Computed values

| compound | symmetry | case | method | remark | result | experiment |
|---|---|---|---|---|---|---|
| Cr | Im-3m | at 4 GPa | DFT (PBEsol) | - | directionally averaged linear coefficient of thermal expansion (CTE) at 300 K 5.858 ppm/°C; thermodynamic Grüneisen parameter γth at 300 K 1.577; isobaric heat capacity at 300 K 22.39 J/(mol K); entropy (298.15 K) 21.61 J/(mol K) | Cr (Im-3m) at ambient pressure: linear thermal expansion coefficient = 6.2 10⁻⁶/K (298 K, wrought), Grüneisen parameter = 0.9 (298 K, heat capacity taken from Debye model, expansion and bulk modulus), heat capacity = 23.4 J/(mol K) (293 K); Cr (bcc, Im-3m) at ambient pressure: standard entropy = 23.8 J/(mol K) (298 K) |
| M'-type O4TaY | - | - | PET-OMAD-S (machine-learned potential) | - | directionally averaged linear coefficient of thermal expansion (CTE) at 300 K 8.137 ppm/°C; thermodynamic Grüneisen parameter γth at 300 K 1.331; isobaric heat capacity at 300 K 115.68 J/(mol K); entropy (298.15 K) 115.74 J/(mol K) | standard entropy = 115.6 J/(mol K) (M' monoclinic, powder, 298 K, cryogenic heat capacity measurements); O4TaY (C2/c): linear thermal expansion coefficient = 10 10⁻⁶/K (polycrystal, 298 to 1673 K, push-rod dilatometry) |
| B1 OSr | - | - | PET-OMAD-S (machine-learned potential) | - | directionally averaged linear coefficient of thermal expansion (CTE) at 300 K 12.78 ppm/°C; thermodynamic Grüneisen parameter γth at 300 K 1.517; isobaric heat capacity at 300 K 45.96 J/(mol K); entropy (298.15 K) 56.42 J/(mol K) | linear thermal expansion coefficient = 13.7 10⁻⁶/K (295 K, compiled room-temperature measurements), Grüneisen parameter = 1.68 (rock-salt, thermodynamic, from thermal expansion, compressibility and specific heat), heat capacity = 44.736 J/(mol K) (298 K, from polynomial fit against temperature), standard entropy = 54.4 J/(mol K) (298.15 K, evaluated compilation) |
| zinc-blende GaSb | F-43m | - | PET-OMAD-S (machine-learned potential) | - | directionally averaged linear coefficient of thermal expansion (CTE) at 300 K 6.707 ppm/°C; thermodynamic Grüneisen parameter γth at 300 K 0.694; isobaric heat capacity at 300 K 47.88 J/(mol K); entropy (298.15 K) 78.60 J/(mol K) | linear thermal expansion coefficient = 6.9 10⁻⁶/K (zincblende, 300 K), Grüneisen parameter = 0.75 (high-temperature value, thermal expansion), heat capacity = 48.6 J/(mol K) (zincblende, single crystal, 298 K), standard entropy = 18.18 cal/(mol K) (298.15 K) |
| cubic As3Li4PZn4 | #215 | - | DFT (PBEsol) | - | directionally averaged linear coefficient of thermal expansion (CTE) at 300 K 15.98 ppm/°C; thermodynamic Grüneisen parameter γth at 300 K 1.340; isobaric heat capacity at 300 K 274.0 J/(mol K); entropy (298.15 K) 340.8 J/(mol K); ne − no 0.000 | - |
| B2 RuTi | - | at p = 3 GPa | DFT (PBEsol) | - | directionally averaged linear coefficient of thermal expansion (CTE) at 300 K 5.969 ppm/°C; thermodynamic Grüneisen parameter γth at 300 K 1.634; isobaric heat capacity at 300 K 45.92 J/(mol K); entropy (298.15 K) 51.40 J/(mol K) | - |
| LuCo3B2 | P6/mmm | - | PET-OMAD-S (machine-learned potential) | - | directionally averaged linear coefficient of thermal expansion (CTE) at 300 K 9.723 ppm/°C; thermodynamic Grüneisen parameter γth at 300 K 1.888; isobaric heat capacity at 300 K 126.66 J/(mol K); entropy (298.15 K) 145.08 J/(mol K) | - |
| cubic hafnium zirconium nitride HfZr3N4 | #221 | - | DFT (PBEsol) | - | directionally averaged linear coefficient of thermal expansion (CTE) at 300 K 6.089 ppm/°C; thermodynamic Grüneisen parameter γth at 300 K 1.789; isobaric heat capacity at 300 K 160.08 J/(mol K); entropy (298.15 K) 157.12 J/(mol K) | - |
| face-centered cubic Al | - | at p = 5 GPa | DFT (PBEsol) | - | directionally averaged linear coefficient of thermal expansion (CTE) at 300 K 14.59 ppm/°C; thermodynamic Grüneisen parameter γth at 300 K 1.871; isobaric heat capacity at 300 K 23.07 J/(mol K); entropy (298.15 K) 24.49 J/(mol K) | Al (Fm-3m) at ambient pressure: linear thermal expansion coefficient = 23.8 10⁻⁶/K (mean value), heat capacity = 23.7 J/(mol K), standard entropy = 6.769 cal/(mol K) (298.1 K, low-temperature calorimetry); Al (fcc, Fm-3m) at ambient pressure: Grüneisen parameter = 2.17 |
| zinc-blende GaP | #216 | - | DFT (PBEsol) | - | directionally averaged linear coefficient of thermal expansion (CTE) at 300 K 4.881 ppm/°C; thermodynamic Grüneisen parameter γth at 300 K 0.702; isobaric heat capacity at 300 K 43.76 J/(mol K); entropy (298.15 K) 52.40 J/(mol K) | linear thermal expansion coefficient = 5.3 10⁻⁶/K (zincblende, single crystal, 300 K, n-type, 1-8e16 cm-3), Grüneisen parameter = 0.76 (high-temperature value, thermal expansion), heat capacity = 44.4 J/(mol K) (298 K), standard entropy = 52.3 J/(mol K) (cubic, 298 K) |
| cubic SZn | - | at p = 2.5 GPa | PET-OMAD-S (machine-learned potential) | - | directionally averaged linear coefficient of thermal expansion (CTE) at 300 K 5.079 ppm/°C; thermodynamic Grüneisen parameter γth at 300 K 0.667; isobaric heat capacity at 300 K 44.76 J/(mol K); entropy (298.15 K) 58.00 J/(mol K) | SZn (F-43m) at ambient pressure: linear thermal expansion coefficient = 7 10⁻⁶/K (300 K, multispectral grade); SZn (sphalerite, F-43m) at ambient pressure: heat capacity = 46.02 J/(mol K) (298 K), standard entropy = 57.7 J/(mol K) (298.15 K); SZn (zincblende, F-43m) at ambient pressure: Grüneisen parameter = -0.14 (low-temperature limit, from thermal expansion) |
| bcc W | - | - | DFT (PBEsol) | - | directionally averaged linear coefficient of thermal expansion (CTE) at 300 K 4.407 ppm/°C; thermodynamic Grüneisen parameter γth at 300 K 1.700; isobaric heat capacity at 300 K 24.19 J/(mol K); entropy (298.15 K) 33.01 J/(mol K) | linear thermal expansion coefficient = 4.4 10⁻⁶/K (bcc), Grüneisen parameter = 1.62 (bcc, 298 K, from expansion, compressibility and heat capacity), heat capacity = 24.6 J/(mol K) (bcc, 293 K), standard entropy = 33.47 J/(mol K) (298.15 K) |
| cubic Nb6SnPb intermetallic | #200 | - | DFT (PBEsol) | - | directionally averaged linear coefficient of thermal expansion (CTE) at 300 K 7.914 ppm/°C; thermodynamic Grüneisen parameter γth at 300 K 1.854; isobaric heat capacity at 300 K 199.76 J/(mol K); entropy (298.15 K) 287.44 J/(mol K) | - |
| cubic cesium potassium hydride CsK3H4 | #221 | - | DFT-LDA | doubtful | directionally averaged linear coefficient of thermal expansion (CTE) at 300 K 30.16 ppm/°C; thermodynamic Grüneisen parameter γth at 300 K 1.026; isobaric heat capacity at 300 K 158.48 J/(mol K); entropy (298.15 K) 229.28 J/(mol K) | - |
| cubic VW intermetallic | #221 | - | PET-OMAD-S (machine-learned potential) | - | directionally averaged linear coefficient of thermal expansion (CTE) at 300 K 6.263 ppm/°C; thermodynamic Grüneisen parameter γth at 300 K 1.644; isobaric heat capacity at 300 K 46.38 J/(mol K); entropy (298.15 K) 58.98 J/(mol K) | - |
| CsCl-type AgLi | #221 | - | DFT (PBEsol) | - | directionally averaged linear coefficient of thermal expansion (CTE) at 300 K 31.78 ppm/°C; thermodynamic Grüneisen parameter γth at 300 K 1.929; isobaric heat capacity at 300 K 47.36 J/(mol K); entropy (298.15 K) 67.44 J/(mol K) | - |